Co3Cu2Be2Ga2 [I4/mmm] | r2SCAN meta-GGA | total magnetic moment per atom: 0.0 Bohr magnetons per atom
actinium cadmium telluride (Ac2CdTe4) [Fd-3m] | r²SCAN+rVV10 | incompressibility: 39 GPa
copper zinc scandium telluride (Cu3ZnScTe4) [P-43m] | r²SCAN+rVV10 | crystal density: 5.97 g/cc | atomization energy per atom: 3.58 eV/atom
AlBAs2 [P3m1] | GLLB-SC (remark: doubtful) | electron band mass: 0.26 m_0
Ga2PN [P-4m2] | GGA-PBEsol | incompressibility: 118 GPa
strontium calcium manganese phosphide (SrCaMn2P4) [Amm2] | r2SCAN meta-GGA | crystal density: 3.66 g/cc | atomization energy per atom: 3.96 eV/atom
AuCl [Cmme] | r2SCAN meta-GGA | crystal density: 7.33 g/cc | energy relative to competing phases: 10 meV/atom | atomization energy per atom: 2.67 eV/atom; vs lab value: AuCl (I41/amd): cohesive energy = 526 kJ/mol, or 2.73 eV per atom (heats of formation); AuCl (orthorhombic): density = 7.6 g/cm³ (298 K)
Ir2RhPt intermetallic [I4/mmm] | WC+SOC | density of states within about 0.2 eV of the Fermi energy: 1.241 states/eV per atom | mean Fermi velocity ⟨vF⟩: 3.994 10⁵ m/s
potassium indium chloride (KInCl4) [Pnna] | r2SCAN meta-GGA | formation energy per atom: -1.7 eV/atom
calcium iridium antimonide (Ca3Ir4Sb4) [I-43m] | r2SCAN meta-GGA | crystal density: 8.86 g/cc | atomization energy per atom: 4.63 eV/atom | Fermi-level density of states: 0.36 per eV per atom
Sc4Pt6Al7 intermetallic [Im-3m] | GGA-PBE | total magnetic moment per atom: 0.0 Bohr magnetons per atom
Ba2MnTeO6 [Fm-3m], transition: Néel | r²SCAN+U+rVV10 fit to orders | molecular-field Néel point (fit to ordered spin states): 72 K | Curie–Weiss temperature ΘCW from exchange parameters fitted to magnetic orderings: -200 K | magnon bandwidth from energy mapping: 14 meV | magnon velocity vm by energy-mapping analysis: 8.9 km/s; vs lab value: Curie-Weiss temperature = -168 K (from the magnetic susceptibility, on a powder)
tantalum niobium carbide (TaNbC2) [P-6] | r2SCAN meta-GGA | unit-cell parameter a: 5.299 Å | c: 6.012 Å | crystal density: 10.15 g/cc | mean distance to the closest neighbouring atom: 2.165 Å
Zr2Ir [I4/mcm] | GGA-PBE | density of states within about 0.4 eV of the Fermi energy: 1.081 states/eV per atom
SmOCl [R-3m], temperature: 300 | r²SCAN+rVV10 | largest principal value of the lattice thermal conductivity tensor at room temperature from r²SCAN with van der Waals interactions: 17.6 W/(m·K) | average LTC at room temperature excluding isotope scattering, from r2SCAN Boltzmann transport calculations: 12.71 W/(m·K) | r2SCAN BTE 4ph share of heat-carrying phonon scattering at room temperature: 4 % | phonon mean free path at 50% cumulative lattice thermal conductivity at room temperature (BTE, r2SCAN): 47.2 nm
LaPtIn4 intermetallic [Cmcm] | r2SCAN meta-GGA | shear elastic modulus: 32.7 GPa | elastic modulus (E): 86 GPa
CsMnCl3 [R-3m] | r²SCAN+U | formation energy per atom: -2.0 eV/atom; vs lab value: formation enthalpy = -228.8 kcal/mol (CsMnCl3-I, rhombohedral, 298 K, solution calorimetry)
vacancy-ordered double perovskite Cs2MoCl6 | r²SCAN+U | total magnetic moment per atom: 0.2 Bohr magnetons per atom
TiTa7 intermetallic [I4/mmm] | r2SCAN meta-GGA | crystal density: 15.19 g/cc | atomization energy per atom: 7.52 eV/atom | Fermi-level density of states: 1.35 per eV per atom
antifluorite Mg2Sn [Fm-3m], +1% (001) biaxial strain | PET-OMat-S (machine-learned potential) | strain-induced change in total energy: 0.848 meV/atom | mean in-plane stress (negative in compression): 0.534 GPa
sodium tantalum selenide (Na3TaSe4) [I-43m] | r2SCAN meta-GGA | electronic contribution to the dielectric constant: 5.10 | lowest optical phonon frequency at Γ: 58 cm^-1 | top of the phonon spectrum at Γ with the LO–TO correction applied: 289 cm^-1 | average polar-mode frequency ⟨ω⟩: 67 cm^-1
TlErTe2 [R-3m], temperature: 600, carriers: holes, doping: 19 | r2SCAN meta-GGA (remark: 4f levels left out) | hole deformation potential: 3.4 eV
strontium lead sulfide (Sr3PbS4) [P4/mmm] | HSE06 hybrid DFT | calculated bandgap energy: 2.0 eV
K3O(N3) [P4/mmm] | r²SCAN+rVV10 | crystal density: 2.00 g/cc | energy relative to competing phases: 77 meV/atom | atomization energy per atom: 3.44 eV/atom